PBEsol+D3(BJ) run on α-O, pressurized to 4.5 GPa finished: max. atomic spin moment ms = 0.810 Bohr magnetons
r2SCAN run on Sr2CuMnO3S (space group P4/nmm, #129) finished: net spin moment = 0.50 μ_B/atom
r2SCAN run on LaAg3Au (space group P21/m) finished: DOS at the Fermi level (SOC included) = 0.55 per eV per atom
r2SCAN run on ScMn2C2 (space group Fddd) finished: μ_0M_s = 0.54 T, spin polarization ratio at the Fermi level = 11 %
r2SCAN run on TiTa2VC4 (space group P2/m, #10) finished: Fermi-level density of states = 0.31 per eV per atom
r2SCAN+rVV10 run on BaCu2SnSe4 (space group Ama2, #40) finished: volume = 26.1 Å3/atom [experiment: volume = 26.37 Å³/atom (298 K, diffraction)]
r2SCAN with HSE06 band edges run on SrSiO3 (space group Pm-3m), interstitial O finished: ZPL energy for hole capture by the -2 charge state = 3.93 eV, relaxation energy for hole capture in charge state -2 = 2.66 eV, mean phonon energy ħω for hole capture at q = -2 = 29 meV, S (Huang–Rhys, lower bound) for h⁺ capture at q = -2 = 92.7, classical hole capture barrier (q = -2) = 0.15 eV, PL peak position for radiative hole capture by the -2 charge state = 1.26 eV
r2SCAN run on NaSrCrH6 (space group F-43m, #216) finished: EFG asymmetry parameter η at the Cr site = 0.00, absolute value of the nuclear quadrupole coupling constant of chromium = 0.033 MHz, highest nuclear quadrupole resonance frequency of chromium = 0.017 MHz, EFG Vzz (H) = 0.60 ×10²¹ V/m², EFG asymmetry parameter η at the H site = 0.34, absolute value of the nuclear quadrupole coupling constant of hydrogen = 0.041 MHz
r2SCAN run on ordered YMg0.5Zn1.5Au2 (space group P-4m2, #115) finished: product of resistivity and electron mean free path along the least favourable axis = 18.5 ×10⁻¹⁶ Ω m²
r2SCAN run on ScTe5 (space group P-1, #2) finished: ε∞ (r2SCAN) = 18.58
r2SCAN run on Sc3AlO6 (space group R-3, #148) finished: Sc-projected ⟨ωph⟩ = 302 1/cm, Al-projected ⟨ωph⟩ = 408 1/cm, O-projected ⟨ωph⟩ = 459 1/cm
r2SCAN run on Na2SnSiO4(CO3) (space group P2_1/m, #11) finished: calculated electronic band gap = 4.05 eV
r2SCAN+rVV10 shifted to the HSE06 gap run on Hf(HPO3)2 (space group P-3, #147) finished: refractive index perpendicular to the c axis at 589 nm = 1.72, index of refraction along c at a wavelength of 589 nm = 1.66
r2SCAN run on NiGaAl4 (space group I4_1/amd, #141) finished: mean Bader charge on nickel atoms = -3.79 e, mean Bader charge on gallium atoms = -2.59 e, mean Bader charge on aluminum atoms = 1.60 e
r2SCAN run on La5YMg2 (space group I4/mmm) finished: product of resistivity and electron mean free path along the least favourable axis = 19.6 ×10⁻¹⁶ Ω m²
r2SCAN run on LiRh (space group P-6m2, #187) finished: single-crystal elastic constant C11 = 291 GPa, single-crystal elastic constant C12 = 129 GPa, single-crystal elastic constant C13 = 27.3 GPa, single-crystal elastic constant C33 = 181 GPa, single-crystal elastic constant C44 = 20.7 GPa
r2SCAN+SOC run on TaRu5 (space group P4/mmm, #123), constrained to the TaCu5 lattice finished: electronic density of states near the Fermi level (within about 0.2 eV) = 1.012 states/eV per atom
r2SCAN run on Sr5Hf2Ta11Fe8Ru4Sb13S5 (space group P-4m2, #115) finished: formation energy per atom = -0.73 eV/atom
HSE06 run on ZnSe, V_Se–In_Zn pair finished: E_bind (positive means attraction) for (In_Zn-V_Se)^{+3} from In_Zn^{+1} + V_Se^{+2} = -1.16 eV, E_bind (positive means attraction) for (In_Zn-V_Se)^{+1} from In_Zn^{+1} + V_Se^{0} = 1.04 eV, E_bind (positive means attraction) for (In_Zn-V_Se)^{-1} from In_Zn^{+1} + V_Se^{0} + 2 e⁻ = 1.80 eV
HSE06 run on C14H28MnN2O12S2 (space group P-1, #2) finished: calculated minimum direct band gap = 5.03 eV
r2SCAN run on Co8Al (space group I4/mmm, #139) finished: dω/dP of the highest-frequency phonon = 2.8 cm-1/GPa, Gruneisen parameter of the highest phonon mode = 1.64, lowest mode Grüneisen parameter γi, excluding modes below 50 cm-1 = 1.28, volumetric elastic modulus = 196 GPa
PBEsol run on CdTiO3 (space group Pnma, #62), +1.6% strain along the [001] axis, no transverse cell relaxation finished: CBM effective mass = 0.81 m₀
r2SCAN+rVV10 shifted to the HSE06 gap run on HgCdSnSe4 (space group I-4, #82) finished: calculated excess of the optical onset over the energy gap = 0.05 eV, E_onset (direct absorption, α = 10/μm) = 2.46 eV, α_dir(589 nm) = 6.4 per μm, η_max of an ideal 0.5 μm thick solar cell (direct transitions only) = 31.0 %
PBE run on zircon-type HoPO4 finished: stiffness matrix element C33 = 357 GPa, stiffness matrix element C44 = 72.4 GPa, stiffness matrix element C66 = 19.7 GPa
mBJ run on CTe2 (space group R-3c), at 1 GPa finished: calculated electronic band gap = 1.02 eV
r2SCAN run on La2Pt4Ge3Bi (space group P-4m2, #115) finished: absolute value of the nuclear quadrupole coupling constant of bismuth = 336 MHz, highest nuclear quadrupole resonance frequency of bismuth = 56.0 MHz
r2SCAN+rVV10 run on wurtzite InAs (space group P6_3mc, #186) finished: In RMS displacement per axis at 298 K = 0.112 Å, As RMS displacement per axis at 298 K = 0.103 Å
r2SCAN+rVV10 run on LaSbOTe2 (space group P4/nmm, #129) finished: Re εr at 633 nm wavelength = -1.1, Im(ε) at 633 nm = 7.7
r2SCAN run on Au2GaBi (space group C2/m) finished: volume = 21.7 Å3/atom
r2SCAN run on Na3Al(HPO4)(PO4)(OH) (space group C2/m, #12) finished: n-type DOS effective mass = 0.53 m₀, effective conduction band density of states (300 K) = 9.6e+18 per cm³, E_CB2 − E_CB1 = 2.18 eV, valence-band hole effective mass = 44 m₀, hole density-of-states effective mass = 19 m₀, effective density of states in the valence band at 300 K = 2.1e+21 per cm³
EAM (force field) run on Co4Ni3 (space group I4/mmm, #139) (remark: without LO-TO splitting) finished: ω_max(Γ) = 308 1/cm
r2SCAN shifted to the HSE06 gap run on LuAg(CO3)2 (space group C2/c, #15) finished: static index of refraction (electronic only) = 1.77, ion-clamped dielectric constant = 3.12, refractive index n (λ = 589 nm) = 1.79, long-wavelength refractive-index anisotropy = 0.102, birefringence at 589 nm = 0.108, νd = 53